Calculated properties

C7H6N2 in #4 was studied in r2SCAN+rVV10 shifted to the HSE06 gap, where its lowest photon energy with direct absorption coefficient α_dir ≥ 1 μm⁻¹ equals 4.39 eV, its theoretical blueshift of the absorption onset from the bandgap equals 0.17 eV, its lowest photon energy with direct absorption coefficient α_dir ≥ 10 μm⁻¹ equals 4.39 eV, its optical absorption coefficient for vertical transitions at a wavelength of 589 nm equals 0.00 per μm and its ideal solar cell efficiency η (thickness L = 0.5 μm, direct absorption) equals 0.0 %. Ca4OCl6 in #186 was studied in DFT-r2SCAN, where its theoretical electronic band gap E_g in the nonpolar reference state equals 3.50 eV. Within anisotropic Eliashberg theory in r2SCAN, SrPbSn2 in #166 is found to have a superconducting transition temperature from anisotropic Eliashberg theory with the r2SCAN functional of 3.4 K. NaAgZnSnS4 in #82 was studied in DFT-HSE06, where its heat of formation equals -0.70 eV atom⁻¹. Within r2SCAN+rVV10, Mn6GePo4 in P4/n is found to have a calculated density of 7.14 g/cm3, a ΔE vs. competing phases of 152 meV atom⁻¹ and an E_coh of 3.30 eV atom⁻¹. Within r2SCAN+rVV10, the (100) surface of NiAg2Cu4 in I4mm (6.9 Å film) (remark: doubtful: the cells may differ in a second way, such as a distortion that only some of them made, so their differences needn't come from the stated change) is found to have a γ_surf of 1.89 J/m2. CaIrF6 in #148 was studied in r2SCAN shifted to the HSE06 gap, where its n_⊥c (λ = 589 nm) equals 1.66 and its refractive index n in the crystallographic c direction at λ = 589 nm equals 1.81. Within DFT-r2SCAN, Y2Ni2B2CN in #99 is found to have an unscreened intraband plasma energy of 4.01 eV, a lowest bare plasma energy over all polarisations of 3.85 eV, a first (lowest) plasmon energy of 9.75 eV, a percentage of solar radiation absorbed by an opaque slab of 50 %, a luminous transmittance of a 10 nm thick film of 35 % and a hyperbolic window width of 0.00 eV. TiMnAs in #189 was studied in DFT-r2SCAN, where its volume magnetization μ_0M equals 0.20 T and its spin polarization at E_F equals -7 %. K2CO3 in P21/c was studied in r2SCAN shifted to the HSE06 gap, where its refractive index n for 589 nm light polarised at 29° to the c axis equals 1.47, its refractive index n_b at 589 nm equals 1.57 and its refractive index at 589 nm in a direction 20° from the a axis equals 1.58. Experiment gives it a refractive index of 1.531 (monoclinic, at 589 nm). Sr4PbO5 in #79 was studied in r2SCAN shifted to the HSE06 gap + spin-orbit coupling, where its static index of refraction (electronic only) equals 2.08, its optical dielectric constant equals 4.34, its n at 589 nm equals 2.18, its birefringence Δn at long wavelengths equals 0.020, its birefringence Δn at 589 nm equals 0.045 and its Abbe number (ν_d) equals 14. ordered Sr0.5Ca1.5Pt in #26 was studied in DFT-r2SCAN, where its R at λ = 450 nm equals 31 %, its R at λ = 550 nm equals 60 %, its R at λ = 633 nm equals 65 % and its R at λ = 650 nm equals 65 %. CuIn5Te8 in #111 was studied in r2SCAN+rVV10, where its EFG V_zz (Cu) equals -0.85 ×10²¹ V/m², its Cu quadrupolar asymmetry parameter η_Q equals 0.00, its magnitude of C_Q(Cu) equals 4.51 MHz and its highest nuclear quadrupole resonance frequency of copper equals 2.26 MHz. An O vacancy in C4H4BrN2NaO3 in #15 (Wyckoff site 8f, x = 0.15, y = 0.12, z = 0.37) was studied in r2SCAN+rVV10 with HSE06 band edges (remark: further charges may be stable), where its (+/0) thermodynamic transition level above the valence band edge equals 0.34 eV and its (+/0) thermodynamic transition level below the conduction band edge equals 4.13 eV. Bi4CdSe7 in #164 was studied in r2SCAN+rVV10, where its V/N equals 28.0 A^3/atom. P63/mcm Ti5Si3(10-10) on Pnma Ca2SiO4(010) was studied in r2SCAN+rVV10, where its closest atomic contact across the interface equals 1.98 angstrom and its interface dipole Δ equals 2.54 eV. Within DFT-r2SCAN, Bi2PtAuO7(101) in #74 is found to have a γ_surf of 0.67 J/m2. Within DFT-r2SCAN, Zn16Al13 in #217 is found to have a heat of formation of 0.10 eV atom⁻¹. CuAuS in Cmcm was studied in DFT-HSE06, where its theoretical lowest direct bandgap equals 1.75 eV and its theoretical band gap including spin-orbit coupling equals 1.55 eV. ordered Mg0.5Zn0.5O in #31 ((001) in-plane biaxial strain of +1.6%) was studied in DFT (LDA), where its theoretical E_gap equals 1.83 eV. As measured, Mg0.5Zn0.5O (alloy, P63mc) has a band gap of 4.5 eV (film). Fr2YCuCl6 in Fm-3m was studied in r2SCAN + spin-orbit coupling, where its valence-band spin-splitting energy equals 0.00 meV, its valence-band spin-splitting coefficient α equals 0.00 eV Å, its spin splitting Δ_CB equals 0.00 meV and its linear spin-splitting coefficient of the conduction band equals 0.00 eV Å. Fe3Al5O12 in C2/m was studied in r2SCAN+U, where its B/G ratio equals 2.40, its longitudinal sound velocity v_L equals 8.56 km/s, its transverse wave speed c_T equals 4.43 km/s, its average sound velocity equals 4.96 km/s, its θ_Debye equals 688 K and its glass limit of κ_lat equals 2.1 W m-1 K-1. ordered Zn0.8Cd0.2S0.6Te0.4 in #1 was studied in Stillinger-Weber (force field), where its polycrystalline transverse sound velocity equals 2.563 km/s and its Debye temperature from elastic constants equals 295.3 K. Zr2AuIn in #47 was studied in DFT-r2SCAN, where its 4d-projected electron count per Zr site in the occupied bands equals 3.1, its occupied Zr 4d band center relative to the Fermi level equals -1.94 eV, its 5d-projected electron count per Au site in the occupied bands equals 9.5, its occupied Au 5d band center relative to the Fermi level equals -5.01 eV, its 5s-projected electron count per In site in the occupied bands equals 1.1 and its occupied In 5s band center relative to the Fermi level equals -6.23 eV.